Computed values

[B3LYP+SOC] CdO (R3m), +2% uniaxial strain along [0001]: average volume per atom = 17.0 A^3/atom [experiment: unstrained CdO (Fm-3m): volume 12.94 Å³/atom (diffraction)]
[r²SCAN+U] monoclinic nickel tungstate: average volume per atom = 10.7 A^3/atom [experiment: volume 10.65 Å³/atom (diffraction)]
[r2SCAN meta-GGA] Li2Au2TiS4 (I-42m): average volume per atom = 20.6 A^3/atom
[r2SCAN meta-GGA] CaTiRuO6 (P-3): average volume per atom = 12.5 A^3/atom
[r2SCAN meta-GGA] HfTiMoCu (F-43m): average volume per atom = 16.2 A^3/atom
[DFT (PBEsol)] Sr3Cu2Zn2As4 (P-3m1), (0001) in-plane biaxial strain of +2.4%: average volume per atom = 22.5 A^3/atom
[HSE06 hybrid DFT] FeRh2In (P4/mmm), under 12 GPa pressure: average volume per atom = 14.2 A^3/atom
[r2SCAN meta-GGA] Fr2TlYbF6 (Fm-3m): average volume per atom = 22.4 A^3/atom
[r2SCAN meta-GGA] CaZnUO5 (P2_1/m): average volume per atom = 12.5 A^3/atom
[r2SCAN meta-GGA] Y6Cu5Ag (Cmmm): average volume per atom = 21.3 A^3/atom
[r²SCAN-L] MgGa5O8 (F-43m): average volume per atom = 10.8 A^3/atom
[r2SCAN meta-GGA] Ni2Pd4Au3In3 (P3m1): average volume per atom = 16.2 A^3/atom
[HSEsol] YbVO4 (I41/amd): average volume per atom = 12.6 A^3/atom [experiment: volume 12.87 Å³/atom (diffraction)]
[EAM (force field)] Co5PtCu (I4mm): average volume per atom = 11.7 A^3/atom
[WC] VNb (Cmmm): average volume per atom = 15.4 A^3/atom
[r²SCAN+rVV10] Cs2SnBr5Cl (I4mm): average volume per atom = 34.1 A^3/atom
[r2SCAN meta-GGA] Zr4In3Al (P4/mmm): average volume per atom = 21.3 A^3/atom
[r2SCAN meta-GGA] Sr2NiPt4Sb3 (P-4m2): average volume per atom = 22.0 A^3/atom
[r2SCAN meta-GGA] CdAlPd2 (Fm-3m): average volume per atom = 15.6 A^3/atom
[DFT (PBEsol)] CaZn2 (Fd-3m): average volume per atom = 19.1 A^3/atom
[r²SCAN+rVV10] TaMoTe4 (Pmn2_1): average volume per atom = 26.1 A^3/atom
[r2SCAN meta-GGA] CsIn5S8 (C2/m): average volume per atom = 24.4 A^3/atom
[r2SCAN meta-GGA] YNi3Rh2 (Cmmm): average volume per atom = 14.6 A^3/atom
[r2SCAN meta-GGA] Ti13Co2 (P-1): average volume per atom = 16.2 A^3/atom